crystal & symmetry & case & functional & remark & volume per atom [Å³ per atom] & measured \\
\hline
Li$_{4}$Re$_{2}$O$_{9}$ & P$\bar{3}$c1 & - & r2SCAN & - & 10.3 & - \\
ScPaGe$_{2}$O$_{8}$ & I$\bar{4}$m2 & - & r2SCAN & - & 12.5 & - \\
Au$_{2}$AgZn & P4/mmm & 6 GPa & HISS & - & 15.9 & - \\
LiAu$_{6}$In & P$\bar{6}$m2 & - & r2SCAN & - & 17.5 & - \\
MnGaSn & I4/mmm & - & r2SCAN & - & 18.9 & - \\
CaRhTeO$_{6}$ & P$\bar{3}$1c & - & r2SCAN & - & 13.0 & - \\
CdS & R3m & uniaxial strain ∥ [1$\bar{1}$00]: +1.5% & PET-OMat-S+D3(BJ) (machine-learned potential) & - & 25.3 & unstrained CdS (F-43m): volume = 24.81 Å³/atom (diffraction) \\
Ta4WMo & P4/mmm & - & r²SCAN+SOC & - & 17.2 & - \\
CrBr$_{2}$Cl & P1 & - & r²SCAN+rVV10 & - & 25.2 & - \\
GaN & R3m & -0.8% equibiaxial strain in (0001) & Tersoff (force field) & - & 11.3 & unstrained GaN (P63mc): volume = 11.52 Å³/atom (diffraction) \\
MoTcC2 & R-3m & - & r2SCAN & - & 10.1 & - \\
BaIrIn & C2/m & - & r2SCAN & - & 29.0 & - \\
C3H12InN & R3m & - & HSE06+D3(BJ) & - & 10.3 & - \\
GdV$_{0.25}$Ga$_{0.75}$O$_{3}$ & Pnma & disordered solid solution & r²SCAN+U & - & 11.3 & - \\
Ca$_{5}$Se$_{4}$Te & I4/m & - & r²SCAN+D3(BJ)-ATM & - & 27.0 & - \\
KNaBeGeCl$_{6}$ & R3 & -1% equibiaxial strain in (0001) & PET-OMat-S+D3(BJ) (machine-learned potential) & doubtful: it relaxed to a cell whose proportions differ from the given one's by over 8% & 27.2 & - \\
InAl4As4Sb & I-4m2 & +0.8% biaxial strain in the (001) plane & r2SCAN & - & 25.4 & - \\
Nb$_{4}$Cu$_{3}$ & P6/mmm & - & r2SCAN & - & 15.2 & - \\
YAg$_{5}$ & F$\bar{4}$3m & - & MACE-MPA-0 (machine-learned potential) & - & 20.0 & - \\
FrCsPtH$_{2}$ & P4/mmm & 2/2 superlattice & r2SCAN & - & 27.1 & - \\
Hf$_{6}$ReW$_{2}$Pt$_{3}$ & Cmmm & - & r2SCAN & - & 17.9 & - \\
Fr$_{2}$LiInAs$_{2}$ & Ibam & - & r²SCAN+rVV10 & - & 31.9 & - \\
MgTlO6I & P312 & at 8 GPa & r²SCAN+rVV10 & - & 11.4 & - \\
Cs2MgCrS4 & Fddd & - & r²SCAN+rVV10 & - & 30.7 & - \\
In$_{2}$HfBr$_{2}$I$_{4}$ & C2/m & -1.5% equibiaxial strain in (100) & MACE-MPA-0 (machine-learned potential) & - & 40.5 & - \\
Ca2(PO4)Br & Pbcm & - & r2SCAN & - & 14.8 & - \\
Ba$_{2}$MgF$_{6}$ & I4/mmm & - & PET-MAD-S 1.6 (machine-learned potential) & - & 14.7 & - \\
BaCu$_{2}$P$_{2}$ & I4/mmm & +1.2% equibiaxial strain in (100) & PET-OMat-S (machine-learned potential) & - & 19.7 & - \\
Nb4Cu & Fmmm & - & HSE06 & - & 16.7 & - \\
In$_{3}$Ga$_{2}$P$_{4}$As & I$\bar{4}$m2 & - & PBEsol & - & 23.7 & - \\
SiZrCN & R3m & - & PBEsol & - & 10.1 & - \\
tetragonal TlInTe$_{2}$ & - & - & r2SCAN & - & 34.1 & volume = 32.38 Å³/atom (diffraction) \\